Calculated properties

Crystal	Symmetry	Case	Method	Remark	Result	expt.
Cs6AuBr3F2	C2/m, monoclinic	-	r2SCAN+rVV10	-	shortest Cs–F bond length 2.96 Å; shortest Cs–Au bond length 3.41 Å; shortest Cs–Br bond length 3.43 Å	-
Sn6SiO8	F-43m, cubic	under 2.5 GPa pressure	MACE-MPA-0 (machine-learned potential)	-	atomic volume 17.5 A^3/atom	Sn6SiO8 (P63mc) at ambient pressure: volume 18.77 Å³/atom (diffraction)
Sr2ZrIrO6	I4/m	-	r2SCAN meta-GGA	-	Re ε_r at 633 nm wavelength 4.4; absorptive part ε_2 of the complex permittivity for 633 nm light 0.05	-
AgCrHfS4	Cm	-	r2SCAN and PBEsol+U	-	elastic stiffness C46 -13.9 GPa	-
NbMoSe4	P-3m1, trigonal	-	HSE06+D3(BJ)	-	N(E) within ~0.4 eV of E_F 0.295 states/eV per atom	-
Hg2Zn4S3Se3	P1, triclinic	chlorine on the sulfur site (site 2 of 3), 1 out of 6	r2SCAN meta-GGA	-	a-axis length 3.981 Å; b 6.680 Å; unit-cell edge length c 10.84 Å; average distance from the impurity site to the 4 nearest atoms 2.692 Å; change in average atomic volume 2.340 %	-
CuCoPtPd	Pmmm, orthorhombic	-	r2SCAN-L	-	net magnetic moment μ 0.66 μ_B/atom	-
Mo3W3Sn2	R-3, rhombohedral	-	HSE12	-	atomic volume 16.3 A^3/atom	-
Ta3CrAl2C2	P3m1	neutral Al-on-Ta antisite (site 3 of 3), 32-atom cell	SCAN	-	N(E) within ~0.4 eV of E_F 0.405 states/eV per atom	-
CsGdTe4 (1 0 0)	P4/nbm, tetragonal	10.2 Å thick	DFT (PBEsol)	-	largest on-site spin moment 6.988 μ_B	-
SrRuRhSb2	I-4m2, tetragonal	-	r2SCAN meta-GGA	-	colour parameter L* 75; CIELAB a* -1; colour coordinate b* 13; C*_ab 13	-
In4GaP2As3	C2	-	PET-MAD-S 1.6 (machine-learned potential)	-	bulk elastic modulus 61 GPa	-
Sc4Pd2CuAg	R-3m, rhombohedral	-	r2SCAN meta-GGA	-	mean Bader charge on scandium atoms 1.56 e; mean Bader charge on palladium atoms -1.84 e; mean Bader charge on copper atoms -1.29 e; mean Bader charge on silver atoms -1.28 e	-
Cs3TlI4	R-3m, rhombohedral	-	r2SCAN meta-GGA	-	theoretical density 4.21 g/cm³; decomposition energy (negative if stable) 12 meV atom⁻¹; cohesive energy per atom 2.66 eV per atom	-
C6H3KN2O4	Cc, monoclinic	-	r2SCAN+rVV10	without LO-TO splitting	highest Γ-point phonon frequency 3210 cm⁻¹	-
LiCu3O4	C2/m	-	r2SCAN+U	-	theoretical density 5.60 g/cm³; decomposition energy (negative if stable) 54 meV atom⁻¹	-
rhombohedral La2Co7	-	-	r2SCAN meta-GGA	-	mean Bader charge on lanthanum atoms 1.26 e; mean Bader charge on cobalt atoms -0.36 e	-
Mg2AuSn (1 1 0)	P4/mmm, tetragonal	13.8 Å thick	PET-OMat-S (machine-learned potential)	-	surface formation energy 0.59 J/m^2	-
Ca3Ga2Si3O12 garnet	-	-	r2SCAN meta-GGA	-	energy above the ground-state hull 0.0 meV atom⁻¹; cohesive energy per atom 6.00 eV per atom; theoretical density 4.14 g/cm³	-
Ta6W5Cr	Immm, orthorhombic	-	r2SCAN meta-GGA	-	shortest Ta–W bond length 2.76 Å; shortest Ta–Cr bond length 2.79 Å	-
LaCu3Ti4O12	Im-3, cubic	-	HSE06 hybrid DFT	-	maximum absolute local magnetic moment on Cu (atomic-sphere integration) 0.57 μ_B	-
K5NaO2Cl2	Amm2, orthorhombic	-	r2SCAN+rVV10	-	principal EFG component V_zz at the Na site -5.15 ×10²¹ V/m²; sodium electric field gradient (EFG) asymmetry parameter 0.07; modulus of the sodium nuclear quadrupole coupling e²Qq/h 13.0 MHz; position of the highest-frequency peak in the sodium NQR spectrum 6.48 MHz; principal EFG component V_zz at the O site 1.49 ×10²¹ V/m²; oxygen electric field gradient (EFG) asymmetry parameter 0.10	-
Rh2Pd4Pt5	C2/m, monoclinic	-	r2SCAN meta-GGA	metallic, and in good metals electrons carry most of the heat	ratio of bulk modulus to shear modulus 2.81; longitudinal elastic wave velocity (v_l) 4.51 km s⁻¹; v_t 2.22 km s⁻¹; average speed of sound 2.49 km s⁻¹; T_Debye 301 K; lower limit of lattice thermal conductivity 0.82 W m⁻¹ K⁻¹	-
C16H16BClFeO3	P-1	-	HSE06 hybrid DFT	-	calculated min. direct gap 5.02 eV; calculated SOC-corrected band gap 5.01 eV	-